First-principles data

Crystal	Symmetry	Case	Theory	Remark	Formation energy [eV per atom]	measured
MnNbVO$_{6}$	#8	-	r²SCAN+U	-	-2.56	-
HoHO	#216	-	r2SCAN meta-GGA	-	-2.55	-
SrAu$_{6}$Al$_{3}$	#1	-	r2SCAN meta-GGA	-	-0.46	-
Li$_{3}$UN$_{3}$	#107	-	r2SCAN meta-GGA	-	-0.96	-
BaSrY$_{4}$O$_{8}$	#216	-	WC	-	-3.51	-
KGa3	I-4m2	-	r2SCAN meta-GGA	-	-0.23	-
Y$_{3}$Cu$_{2}$In$_{3}$	#189	-	DFT-LDA	doubtful: it includes the strain energy of another functional's geometry	-0.47	-
LuS	#194	-	MACE-MPA-0 (machine-learned potential)	-	-1.85	LuS (Fm-3m): formation enthalpy -416.6 kJ/mol (powder, 298 K, Knudsen effusion mass spectrometry with Gibbs-Duhem integration)
LaZnGaAl$_{2}$	#44	-	mBEEF	doubtful: it includes the strain energy of another functional's geometry	-0.50	-
Cu$_{2}$O(SO$_{4}$)	#12	-	revPBE+D3	-	-0.76	formation enthalpy -927.6 kJ/mol (298 K)
Si$_{0.933}$Ta$_{0.067}$C	#216	random mixed crystal	r2SCAN meta-GGA	-	-0.21	-
Fe$_{4}$Co$_{3}$	#139	-	r2SCAN meta-GGA	doubtful: it includes the strain energy of another functional's geometry	-0.19	-
Mg$_{3}$Au$_{3}$Ge	#166	-	LAK	-	-0.24	-
MgZr2Pd3	P4/mmm	-	PET-OMat-S (machine-learned potential)	-	-0.66	-
Hf$_{4}$ZnAlC$_{2}$	#187	-	r2SCAN meta-GGA	-	-0.69	-
KAg$_{2}$VO$_{4}$	#121	-	DFT (PBEsol)	-	-1.47	-
β-SeCl$_{4}$	-	-	B3LYP	it relaxed far from the starting structure	-0.29	formation enthalpy -183.3 kJ/mol (298 K)
HfZrPdAg	#99	-	r2SCAN meta-GGA	-	-0.41	-
ZnCd$_{4}$Se$_{5}$	#82	-	r2SCAN meta-GGA	-	-0.78	-
WVSiGe$_{3}$	#38	-	r2SCAN meta-GGA	-	-0.06	-
LiGeP	#160	-	r²SCAN+D3(BJ)	-	-0.38	-
SnTe$_{2}$	#164	-	r²SCAN+D3(BJ)	-	-0.14	-
LaMnHfO$_{5}$	#33	-	r²SCAN+U	-	-3.29	-
LiEuP$_{4}$O$_{12}$	#15	-	r2SCAN meta-GGA	-	-2.57	-